Q: What does DFT-HSE06 give for Pr4Sc5Rh7O24 (space group P1) (remark: 4f levels left out)?
A: The computed band gap is 2.67 eV.

Task: estimate the GFN1-xTB (tight binding) result for cubic BrCu (space group #225).
Answer: volume 19.9 Å³/atom
Experimentally, BrCu (F-43m) has a volume of 23.03 Å³/atom (diffraction).

Task: estimate the DFT-r2SCAN result for monoclinic CrNiRh (space group #11).
Answer: largest atomic moment 2.86 μB, magnetisation 0.00 T, size of the spin polarisation at Fermi level 0.0 % and lead of parallel spins over the best other order -290 meV per magnetic atom

Task: estimate the DFT-PBEsol result for tetragonal CuLaSb₂ (space group #129).
Answer: bulk modulus 74 GPa

Task: estimate the DFT-PBEsol result for NaZr3TiN5 (space group C2/m).
Answer: mean linear thermal expansion at 300 K in the full quasi-harmonic approximation by PBEsol 8.4 10⁻⁶/K and share of the other modes' expansion at 300 K that stiffening modes cancel, by PBEsol 0.0 %

Q: What does r2SCAN+rVV10 give for Ti2CBr2 (space group R-3m)?
A: The magnetic moment is 0.00 μB/atom.

Task: estimate the DFT-r2SCAN result for orthorhombic BeMo₃ (space group #63).
Answer: density 9.06 g/cm³, energy above competing phases 39 meV/atom, cohesive energy 5.26 eV/atom and states at Fermi level 0.36 per eV per atom
In the lab, BeMo3 (Pm-3n) shows a density of 8.425 g/cm³ (X-ray density).

Q: What does PBEsol+DMFT at 600 K give for O3-CrNaO₂ (double counting: following, kelvin: 600)?
A: The magnetic ions' share of the states at the poorer edge of the gap by DMFT, taken as 0 if there is no gap or a wide band sets it is 80 %.

Task: estimate the WC result for O3-CoLiO₂ (under biaxial strain of -1% in the (10-10) plane).
Answer: energy relative to the unstrained cell 1.617 meV/atom and mean in-plane stress, positive in tension -3.268 GPa

Q: What does HSE06@PBE give for the (010) face of gamma-O₇Si₂Y₂ (10.8 Å thick film)?
A: The computed band gap is 5.84 eV.

Task: estimate the DFT-r2SCAN result for hexagonal MoN₂Zn (space group #194).
Answer: shear modulus 107 GPa and Young's modulus 284 GPa

Task: estimate the r2SCAN+rVV10 result for orthorhombic BaHgS₂ (space group #26).
Answer: volume 28.2 Å³/atom
In experiments on it, the volume is 27.86 Å³/atom (296 K, diffraction).

Task: estimate the DFT-r2SCAN result for rhombohedral O₈P₂Ra₃ (space group #166).
Answer: density 6.99 g/cm³, energy above competing phases -154 meV/atom and cohesive energy 5.68 eV/atom

Q: What does DFT-PBE give for tetragonal Al₂As₂InSb (space group #119)?
A: The lowest optical phonon at the zone centre (negative if imaginary) is 60.06 cm⁻¹.

Task: estimate the MACE-MPA-0+D3(BJ) (machine-learned potential) result for wurtzite CdS (space group #186).
Answer: formation energy -0.68 eV/atom
Experimentally, it has a formation enthalpy of -162 kJ/mol, or -0.84 eV/atom (α (hexagonal), 298 K).

Q: What does DFT-r2SCAN give for cubic BGeLi (space group #216)?
A: The density is 4.44 g/cm³, the energy above competing phases is 178 meV/atom and the cohesive energy is 3.96 eV/atom.

Task: estimate the DFT-HSE06 result for triclinic O₆Os₂Ra (space group #2).
Answer: magnetic moment 0.00 μB/atom

Q: What does DFT-r2SCAN give for BaCd2 (space group Imma)?
A: The density is 6.30 g/cm³, the energy above competing phases is -43 meV/atom, the cohesive energy is 1.77 eV/atom and the states at Fermi level is 0.58 per eV per atom.

Q: What does DFT-PBEsol give for the (11-20) surface of SrSi2 (space group P-3m1) (5.9 Å film)?
A: The work function is 3.61 eV.

Task: estimate the optB86b-vdW result for a two-dimensional (2D) nanosheet of HfSe₂ (parallel bilayer, Se-on-Se stacking).
Answer: computed smallest direct gap 0.913 eV

Q: What does DFT-PBE give for hexagonal BKO₄Si (space group #173)?
A: The formation energy is -2.49 eV/atom.

Task: estimate the DFT-PBEsol result for wurtzite MgS.
Answer: largest longitudinal piezoelectric stress coefficient 0.68 C/m², largest longitudinal piezoelectric strain coefficient 17.6 pC/N, largest longitudinal piezoelectric voltage coefficient 219.6 mV m/N, largest piezoelectric shear coefficient 22.0 pC/N, hydrostatic piezoelectric coefficient 2.1 pC/N and largest coupling of a longitudinal thickness vibration 8.6 %

Q: What does r2SCAN+rVV10, averaged at 300 K give for tetragonal FTl (space group #129)?
A: The mean hole mass is 2.05 mₑ.

Task: estimate the DFT-HSE06 result for hexagonal KPbSb (space group #186).
Answer: volume 38.7 Å³/atom